According to DFT-PBEsol, tetragonal ZrCO₄ (#141) has a molar heat capacity at constant pressure and 300 K of 90.48 J/(mol K), a standard entropy at 298.15 K of 70.86 J/(mol K), a direction-averaged n(0) of 2.136 and a birefringence (ne − no) of 0.161. According to DFT-PBEsol, tetragonal BiY₂As (#123) has a molar heat capacity at constant pressure and 300 K of 98.72 J/(mol K) and a standard entropy at 298.15 K of 158.96 J/(mol K). Experimentally, PbSe (Fm-3m) has a heat capacity of 50.2 J/(mol K) and a standard entropy of 102.5 J/(mol K) (298.15 K, evaluated compilation). At the DFT-PBEsol level, rock-salt PbSe (Fm-3m) shows a molar heat capacity at constant pressure and 300 K of 51.08 J/(mol K) and a standard entropy at 298.15 K of 101.60 J/(mol K). In experiments on KI (Fm-3m) at ambient pressure, the heat capacity is 13.16 cal/(mol K) (298 K) and the standard entropy is 106.3 J/(mol K) (298.15 K). According to DFT-PBEsol, B1 potassium iodide (KI) (at 1 GPa) has a molar heat capacity at constant pressure and 300 K of 51.00 J/(mol K) and a standard entropy at 298.15 K of 101.56 J/(mol K).